DFT results

alpha-Ta2C (P-3m1) by MACE-MPA-0 (a learned potential that was trained on PBE), at its own relaxed structure and not DFT's => mean atomic volume 14 Å3/atom [experimental value: volume 13.77 Å³/atom (293 K, diffraction)]
Mo2NiPt (Pmm2, orthorhombic), at 2 GPa by DFT (r2SCAN) => mean atomic volume 14 Å3/atom
ErFeRu (Imma, orthorhombic) by r2SCAN+rVV10 => mean atomic volume 17 Å3/atom
CaIn2Te4 (P4/nbm) by DFT (r2SCAN) => mean atomic volume 35 Å3/atom
Y4TiF16 (P2_1, monoclinic) by r2SCAN+rVV10 => mean atomic volume 13 Å3/atom
Sr3PtGe3 (C2/m, monoclinic) by DFT (r2SCAN) => mean atomic volume 26 Å3/atom
TiMoB2 (Amm2, orthorhombic) by DFT (r2SCAN) => mean atomic volume 10 Å3/atom
Rb3MgF6 (I4/m, tetragonal) by DFT (r2SCAN) => mean atomic volume 18 Å3/atom
Cs2LaAgBr6 (Fm-3m) by DFT (r2SCAN) => mean atomic volume 38 Å3/atom
SrGe2O5 (Cmce, orthorhombic) by hybrid DFT (HSE06) => mean atomic volume 11 Å3/atom
NbTi3C4 (Pmmm, orthorhombic) by vdW-DF2 => mean atomic volume 11 Å3/atom
iron mononitride (P6_3/mmc, hexagonal) by DFT (r2SCAN) => mean atomic volume 11 Å3/atom [experimental value: FeN (F-43m): volume 9.99 Å³/atom (diffraction)]
In4Ni4Bi3Sb (P-43m, cubic) by SOGGA => mean atomic volume 21 Å3/atom
GaAlSe2 (I4/mcm) by DFT (PBEsol) => mean atomic volume 22 Å3/atom
Ca4CdSnPb (R-3m, rhombohedral), m/n superlattice, m = 2, n = 2 by DFT (PBEsol) => mean atomic volume 31 Å3/atom
Ge2SiO6 (Ibam, orthorhombic) by hybrid DFT (HSE06) => mean atomic volume 16 Å3/atom
Sn2ZrTiS4Se4 (C2/m, monoclinic) by HSE06+D3(BJ) => mean atomic volume 22 Å3/atom
HgMnCl6 (R-3m, rhombohedral) by r2SCAN+U+rVV10 => mean atomic volume 35 Å3/atom
TiTaP2 (R-3m) by DFT (r2SCAN) => mean atomic volume 17 Å3/atom
La2CrMoO8 (C2, monoclinic) by DFT (PBEsol) => mean atomic volume 13 Å3/atom
Ag7PbP3S12 (P2_1/c, monoclinic) by rVV10 => mean atomic volume 22 Å3/atom [experimental value: volume 21.37 Å³/atom (293 K, diffraction)]
Pd7S4 (P2_12_12, orthorhombic) by DFT (r2SCAN) => mean atomic volume 16 Å3/atom
PtAu (P4/nmm, tetragonal) by SG4 => mean atomic volume 16 Å3/atom
CdInAlSiP4 (Pc) by HSEsol => mean atomic volume 22 Å3/atom